Computed values

When γ-CuCl is calculated with r²SCAN0, the G_iso is 9.80 GPa, the Young's modulus (isotropic average) is 27.7 GPa, the isotropic transverse contraction ratio is 0.411, the c11 is 58.8 GPa, the c12 is 48.1 GPa and the c13 is 48.1 GPa. In experiments on CuCl (F-43m), the shear modulus is 8.9 GPa, the Young's modulus is 24.8 GPa, the Poisson's ratio is 0.396 (zincblende, Hill average from single-crystal stiffnesses, ultrasonic pulse), the C11 is 45.4 GPa (sphalerite) and the C12 is 36.3 GPa (cubic, single crystal, 298 K).

We ran vdW-DF2 on rock-salt HfN [Fm-3m] and found that its G_iso is 128 GPa, its Young's modulus (isotropic average) is 326 GPa, its isotropic transverse contraction ratio is 0.274, its c11 is 497 GPa, its c12 is 112 GPa and its c13 is 112 GPa. In the lab, HfN (Fm-3m) shows a shear modulus of 141 GPa (isotropic average), a Young's modulus of 530 GPa (fcc), a Poisson's ratio of 0.25 (cubic), a C11 of 679 GPa (295 K, neutron scattering) and a C12 of 119 GPa (rock salt).